SrMg11Pt in C2/m
functional: r²SCAN
11 component of the elastic stiffness tensor in Voigt notation: 72.8 GPa
12 component of the elastic stiffness tensor in Voigt notation: 26.5 GPa
13 component of the elastic stiffness tensor in Voigt notation: 26.7 GPa
22 component of the elastic stiffness tensor in Voigt notation: 68.4 GPa
23 component of the elastic stiffness tensor in Voigt notation: 37.6 GPa
33 component of the elastic stiffness tensor in Voigt notation: 63.0 GPa

Bi4P6Se18 in P-1, H_i center, under the most favorable growth conditions for the defect
functional: r2SCAN+rVV10 with HSE06 band edges
defect formation energy ΔH_D,q (q = +1, E_F = E_V): -0.03 eV
defect formation energy ΔH_D,q (q = -1, E_F = E_V): 2.76 eV

BiLaO7Ru2 in Imma
functional: r²SCAN
V_zz(La): -18.0 ×10²¹ V/m²
quadrupole asymmetry parameter for lanthanum: 0.42
absolute value of the nuclear quadrupole coupling constant of lanthanum: 89.6 MHz
maximum lanthanum nuclear quadrupole resonance (NQR) frequency: 18.8 MHz
V_zz(Bi): -11.9 ×10²¹ V/m²
quadrupole asymmetry parameter for bismuth: 0.20

AgS3Ta in Cmcm, Ta_Ag center
functional: r2SCAN with HSE06 band edges
remark: further charges may be stable
charge-state transition level (2+/+) referenced to the VBM: 0.06 eV
charge-state transition level (2+/+) under the CBM: 0.33 eV

AgMg5Sc4 in P4/mmm
functional: r²SCAN
modulus of elasticity in shear: 28.6 GPa
Young's modulus E: 72.8 GPa
Poisson's coefficient ν: 0.27
density ρ: 3.06 g/cm³
inverse volume compressibility: 53.9 GPa
universal anisotropy index (5G_V/G_R + K_V/K_R − 6): 4.0

InRu2Sc in P4/mmm
functional: r²SCAN
volume-normalised absorption cross-section of a small spherical particle in water over 400–700 nm: 13 μm²/μm³
volume-normalised absorption cross-section of a small spherical particle in water over 700–1350 nm: 8.6 μm²/μm³

I4TiZr in Cm, sheet, thickness 1 layer
functional: rVV10
cleavage energy: 0.3 J/m2

Ba2Sb2Zn in Cmc2_1
functional: r2SCAN+rVV10
valence-band separation E_v1 − E_v2: 0.13 eV

CuGa2VN4 in P2221
functional: r²SCAN
density ρ: 5.78 g/cm³
energy above the lowest-energy combination of other phases: 79 meV/atom
atomisation energy per atom: 4.76 eV atom⁻¹
N(E_F): 0.02 per eV per atom

Cs4O5Rh in I4
functional: r²SCAN
electron effective mass in the ab plane: 20 m_0

Br5CSm3 in P-1
functional: r2SCAN+rVV10
electron band mass: 1.80 m_0

Cu3Zr2 in P4/nmm
functional: r²SCAN
11 component of the elastic stiffness tensor in Voigt notation: 167 GPa
12 component of the elastic stiffness tensor in Voigt notation: 102 GPa
13 component of the elastic stiffness tensor in Voigt notation: 111 GPa
33 component of the elastic stiffness tensor in Voigt notation: 190 GPa
44 component of the elastic stiffness tensor in Voigt notation: 57.3 GPa
66 component of the elastic stiffness tensor in Voigt notation: 77.1 GPa

MnO9Sr3Ti2 in P-3m1
functional: r2SCAN+U and HSE06
ε_s: 76

CaF5W in C2/c
functional: r2SCAN+U shifted to the HSE06 gap
n(0): 1.52
ε_inf: 2.31
real part of the complex refractive index at 589 nm: 1.53
static electronic birefringence: 0.014
optical birefringence at 589 nm: 0.016
Abbe number: 55

CmCrPo2O in C2/m
functional: r²SCAN
Po 6p PDOS per atom integrated over occupied states: 4.4
DOS-weighted average of E − E_F over occupied Po 6p states: -2.66 eV
O 2p PDOS per atom integrated over occupied states: 4.8
DOS-weighted average of E − E_F over occupied O 2p states: -5.08 eV

AlCN2Ti4 in P6_3/mmc
functional: r²SCAN
superconducting energy gap: 0.25 meV
relative spread of SC gap values: 66 %
London penetration length: 110 nm
SC coherence length (ξ): 130 nm
renormalized Sommerfeld coefficient γ_0(1 + λ_ep): 11 mJ/(K² mol of formula units)
electronic density of states N(E_F) for both spin directions: 0.41 per eV per atom

Cu2SnZr in P6_3/mmc
functional: r²SCAN
shortest Cu–Cu distance: 2.48 angstrom
Cu–Sn nearest-neighbor distance: 2.63 angstrom
Cu–Zr nearest-neighbor distance: 2.77 angstrom

B6C in R-3m, at 300 K
functional: r²SCAN
phonon thermal conductivity in the a direction inside one 100 nm grain: 47 W m-1 K-1
single-grain lattice thermal conductivity κ_l (b axis, 100 nm grain): 47 W m-1 K-1
c-axis κ_ph within one 100 nm crystallite: 30 W m-1 K-1

Co4Al in I4/m
functional: r²SCAN
modulus of elasticity in shear: 71 GPa
Young's modulus E: 188 GPa

O4TiV in C2/m, 600 K
functional: r2SCAN+U
median mean free path of heat-carrying phonons: 17 nm
κ-weighted median phonon speed: 3.7 km s⁻¹
median heat-carrier lifetime: 3.6 ps

Bi8Cu3Y4 in P-4m2
functional: r2SCAN+rVV10
bare intraband plasma frequency ħω_p: 4.52 eV
lowest principal unscreened plasma frequency: 1.85 eV
lowest plasmon energy ħω_pl: 14.24 eV
solar absorptance at zero transmittance: 41 %
light transmittance τ_v of a 10 nm layer: 24 %
width of the hyperbolic frequency range: 0.00 eV

In2Li2Mg2NiRh in P-4m2
functional: r²SCAN
CIE L*: 80
a* value: 3
b*: 13
CIELAB chroma: 13

Sr2ScSbO6 in P21/c
functional: r2SCAN shifted to the HSE06 gap
n(0): 1.90
ε_inf: 3.60
real part of the complex refractive index at 589 nm: 1.93
static electronic birefringence: 0.009
optical birefringence at 589 nm: 0.009
Abbe number: 47

YPt3B2 in P6/mmm
functional: MACE-MPA-0 (machine-learned potential)
remark: without LO-TO splitting
highest Γ-point phonon frequency: 514 1/cm

Pt in Fm-3m
functional: GFN1-xTB (tight binding)
mean atomic volume: 17 A^3/atom
expt.: volume 15.08 Å³/atom (diffraction)

gamma-Ge3N4 in Fd-3m, P on N's site
functional: r2SCAN with HSE06 band edges
remark: further charges may be stable
charge-state transition level (0/2-) referenced to the VBM: 3.42 eV
charge-state transition level (0/2-) under the CBM: 0.02 eV

Cs3Dy2NdTe6 in C2/m
functional: r2SCAN+rVV10
valence-band separation E_v1 − E_v2: 0.00 eV

CdSeO4·H2O in P2_1/c, holes
functional: HSE06 + spin-orbit coupling
peak relaxation-time-normalized power factor at 300 K: 5.7 ×10¹⁰ W/(m K² s)
peak relaxation-time-normalized power factor at 600 K: 8.4 ×10¹⁰ W/(m K² s)
peak relaxation-time-normalized power factor at 900 K: 9.4 ×10¹⁰ W/(m K² s)

InS3Sb in Pnma
functional: r2SCAN+rVV10
average Bader volume of In: 15.0 Å^3
average Bader volume of Sb: 23.2 Å^3
average Bader volume of S: 26.7 Å^3

a-La0.7Zr0.3O1.65–Si3Ge interface
functional: r2SCAN with hybrid band edges
remark: a learned potential made the glass; this method failed its lab check
CBM of La0.7Zr0.3O1.65 relative to Si3Ge: 2.028 eV
VBM of Si3Ge relative to La0.7Zr0.3O1.65: 2.525 eV

bcc W(110) on a cubic ScPtSb(110) substrate
functional: r2SCAN+rVV10
minimum atom–atom distance between film and substrate: 2.68 angstrom
dipole-induced potential shift at the interface: 1.12 eV

Cu2LaO2ScSe2 in P4mm
functional: r²SCAN
powder SHG coefficient: 28.0 pm/V
max. d_SHG (all polarizations parallel): 33.1 pm/V
Miller's ratio: 0.077 pm/V